Computed values

r²SCAN+rVV10 run on SrAl4Te7 (Pmn2_1) finished: bulk modulus = 18 GPa
r2SCAN run on Ru3RhAl4 (I4/mmm) finished: bulk modulus = 220 GPa
r2SCAN run on CsSrBr3 (Pnma) finished: bulk modulus = 18 GPa
r2SCAN run on MnRu3Si4 (P1) finished: bulk modulus = 203 GPa
r2SCAN run on Hf5O2N5 (C2/m) finished: bulk modulus = 255 GPa
r2SCAN run on MnNiPtAl (I-4m2) finished: bulk modulus = 175 GPa
MACE-MPA-0 (machine-learned potential) run on TaIr2 (Fd-3m) finished: bulk modulus = 333 GPa
r2SCAN run on ordered Hf0.75Ti0.25N (R-3m) finished: bulk modulus = 277 GPa
PET-OMat-S (machine-learned potential) run on Sc2Se3 (P2_1/m) finished: bulk modulus = 39 GPa
r2SCAN run on SrNd3Te4 (R-3m) finished: bulk modulus = 54 GPa
r2SCAN run on TaAs (I4_1md) finished: bulk modulus = 188 GPa
HSE06 run on K2TeI4 (I4/mmm) finished: bulk modulus = 8 GPa
r2SCAN run on cubic Laves phase ZrFe2 finished: bulk modulus = 134 GPa [measured: bulk modulus 129 GPa (polycrystal, sound velocities)]
r2SCAN run on SrCuSeF (P4/nmm) finished: bulk modulus = 66 GPa
r2SCAN run on LaScZn2Ga2 (P-3m1) finished: bulk modulus = 79 GPa
MACE-MPA-0 (machine-learned potential) run on CdZn2O3 (P3m1) finished: bulk modulus = 110 GPa